First-principles data

Sr6NbO8 in No. 225 was studied in hybrid DFT (HSE06), where its calculated direct band gap equals 1.43 eV.
Ba3In(BO3)3 in R-3 was studied in hybrid DFT (HSE06), where its calculated direct band gap equals 5.62 eV and its calculated band-gap energy (incl. SOC) equals 5.46 eV.
RbPbTbCl6 in No. 163 was studied in hybrid DFT (HSE06) (remark: 4f levels left out), where its calculated direct band gap equals 5.75 eV.
MgCd2Te3 in No. 44 was studied in hybrid DFT (HSE06), where its calculated direct band gap equals 2.06 eV, its crystal density equals 5.02 g/cm^3 and its energy above the lowest-energy combination of other phases equals 3 meV atom⁻¹.
Within r²SCAN+U, Li2NiO2 in No. 164 is found to have a calculated direct band gap of 4.07 eV.
C11H15N3O6S in P21 was studied in hybrid DFT (HSE06), where its calculated direct band gap equals 4.85 eV and its calculated band-gap energy (incl. SOC) equals 4.83 eV.
CdHf(BO3)2 in R-3 was studied in hybrid DFT (HSE06), where its calculated direct band gap equals 6.31 eV, its calculated band-gap energy (incl. SOC) equals 5.71 eV and its calculated smallest same-k valence-to-conduction gap with SOC equals 6.29 eV.
Within r²SCAN+rVV10, Rb2KAlAs2 in No. 72 is found to have a calculated direct band gap of 0.99 eV.
C7H11N3O4 in No. 4 was studied in hybrid DFT (HSE06), where its calculated direct band gap equals 5.54 eV and its calculated band-gap energy (incl. SOC) equals 5.52 eV.
Cu2NiSnSe4 (CNTSe) in No. 5 was studied in hybrid DFT (HSE06), where its calculated direct band gap equals 0.64 eV. In experiments on Cu2NiSnSe4 (I-4), the band gap is 1.1 eV (powder, diffuse reflectance).
Mg2FeSbO6 in No. 146 was studied in hybrid DFT (HSE06), where its calculated direct band gap equals 3.96 eV and its calculated band-gap energy (incl. SOC) equals 3.83 eV.
Within hybrid DFT (HSE06), BaP in No. 12 is found to have a calculated direct band gap of 0.36 eV, a calculated band-gap energy (incl. SOC) of 0.36 eV and a calculated smallest same-k valence-to-conduction gap with SOC of 0.36 eV.